Calculated properties

Ti5B2As (I4/mcm, No. 140) by DFT-r2SCAN => worst-axis resistivity scaling figure of merit ρ_0 × λ 20.4 ×10⁻¹⁶ Ω m², spin polarization P of the electric current 30 %
Ce2RhIn8 (P4/mmm, No. 123) by DFT-r2SCAN => elastic stiffness constant C11 122 GPa, elastic stiffness constant C12 38.0 GPa, elastic stiffness constant C13 40.4 GPa, elastic stiffness constant C33 116 GPa, elastic stiffness constant C44 42.6 GPa, elastic stiffness constant C66 39.5 GPa
HfNbSi2 (Pmc21) by DFT-r2SCAN => mean Bader charge on hafnium atoms 1.42 e, mean Bader charge on niobium atoms 0.86 e, mean Bader charge on silicon atoms -1.14 e
Ba2CuFeO3S (P4/nmm) by MACE-MPA-0 (machine-learned potential) => volume per atom 17 Å³ per atom
BiMgMn2O6 (R3, No. 146) by r²SCAN+U => calculated E_gap 0.0 eV
SrPtSnGe2 (I4mm, No. 107) by DFT-r2SCAN => mean Bader charge on strontium atoms 1.43 e, mean Bader charge on platinum atoms -1.19 e, mean Bader charge on tin atoms -0.06 e, mean Bader charge on germanium atoms -0.09 e
Tl2FeP2O6 (C2/m, No. 12) by r²SCAN+U => energy above the convex hull 50 meV atom⁻¹, mass density 6.69 g/cm³, formation energy with SOC -1.832 eV/atom
K2HgNpS4 (P2/m, No. 10) by r²SCAN+rVV10 => energy above the convex hull 55 meV atom⁻¹, E_coh 3.81 eV/atom, mass density 5.22 g/cm³, formation energy with SOC -1.327 eV/atom
MgNiF5 (C2/c) by r²SCAN+U => density of states effective mass for electrons 4.2 m_e, N_C (300 K) 2.2e+20 per cm³, energy separation to the next conduction band of the same spin 1.49 eV, effective hole mass 4.6 m_e, valence-band density-of-states effective mass 5.0 m_e, effective density of states in the valence band at 300 K 2.8e+20 per cm³
Sr4Pd3Zn (Pmm2, No. 25) by DFT-r2SCAN => calculated E_gap 0.0 eV
MgNb2O6 (C2/m) by DFT-r2SCAN (remark: has imaginary modes) => min. phonon freq. (imag. as negative) -91 1/cm, maximum phonon frequency 909 1/cm, highest zone-center longitudinal optical phonon frequency 906 1/cm
Tl4CdNb2O8 (C2/m, No. 12) by DFT-HSE06 => enthalpy of formation -1.7 eV/atom
Ba3IrO6 (C2/m, No. 12) by DFT-r2SCAN => absolute value of the spin moment μ_S at the Ir site (SOC included) 1.13 μB, absolute value of the spin moment μ_S at the O site (SOC included) 0.15 μB
CaAg5In (I-4m2, No. 119) by DFT-r2SCAN => spectral extent of optical hyperbolicity 0.00 eV, interband ε_2 averaged over 800–2500 nm 47
RbInCl2F2 (P4/mmm, No. 123) by r²SCAN + spin-orbit coupling => valence-band spin splitting 0.00 meV, spin-splitting coefficient α_VB 0.00 eV Å, spin-orbit-induced spin splitting in the conduction band 0.00 meV, conduction band spin splitting parameter α_c 0.00 eV Å
triclinic copper tungstate (P-1, No. 2) by MS2 => volume per atom 11 Å³ per atom [experimental value: volume = 11.02 Å³/atom (diffraction)]
Ba3Zr2S7 (P4_2/mnm, No. 136) by r²SCAN+rVV10 => ab-plane hole mass 2.9 m_e, hole eff. mass (c direction) 36 m_e
NaAlSe2 (I-42d, No. 122), in the unit cell of AgAlSe2 by HSE12 => average electron effective mass 0.25 m_e
PbBiSbB2O7 (R3, No. 146) by TASK => average electron effective mass 0.64 m_e
NbAg2Zn3 (P4/mmm, No. 123) by DFT-r2SCAN => colour parameter L* 78, CIE 1976 a* coordinate 2, CIELAB b* 6, metric chroma C*_ab 6
C22H27Cl2NPb (C2) by r²SCAN+rVV10 => elastic stiffness constant C11 24.4 GPa, elastic stiffness constant C12 8.7 GPa, elastic stiffness constant C13 5.6 GPa, elastic stiffness constant C22 18.6 GPa, elastic stiffness constant C23 8.9 GPa, elastic stiffness constant C33 27.6 GPa
mullite-type LaMn2O5 by r²SCAN+U => enthalpy of formation -2.6 eV/atom
Cu2Ag3 (Immm, No. 71), in the unit cell of Au2Ag3 by DFT-HSE06 => near-Fermi-level density of states (DOS, window half-width ≈ 0.2 eV) 0.240 states/eV per atom
ScTiAu4 (P4/mmm, No. 123) by DFT-r2SCAN => Neel temperature 75 K, mean-field ordering temperature 118 K, Curie–Weiss temperature 114 K, spin-wave bandwidth 146 meV